First-principles data

AuMn (space group Pm-3m) was studied in PBEsol (remark: not the ground state), where its calculated Eg equals 0.0 eV. Experiment gives AuMn (phase not stated) a band gap of 0 eV (metallic, no gap).

NaSbTe2 (space group Fdd2) was studied in HSE06, where its calculated Eg equals 1.2 eV. Experiment gives NaSbTe2 (alloy, Fm-3m) a band gap of 0.47 eV.

BaMg(SO4)2 (space group P-3) was studied in GW (G0W0@r2SCAN), where its calculated Eg equals 9.7 eV.

Within PBE, AgLaPdO4 (space group C2/c) is found to have a calculated Eg of 0.0 eV.

NaBi(CO3)2 (space group R32) was studied in HSE06, where its calculated Eg equals 5.1 eV.

Within PBE+rVV10L, ordered Zr0.5Ti0.5Si (space group Pmn21) is found to have a calculated Eg of 0.0 eV.

Within r2SCAN+rVV10, TlGe3AsSe5 (space group P1) is found to have a calculated Eg of 1.2 eV.

Within HSE06, InGa2AlSb4 (space group Pmn21) is found to have a calculated Eg of 0.8 eV.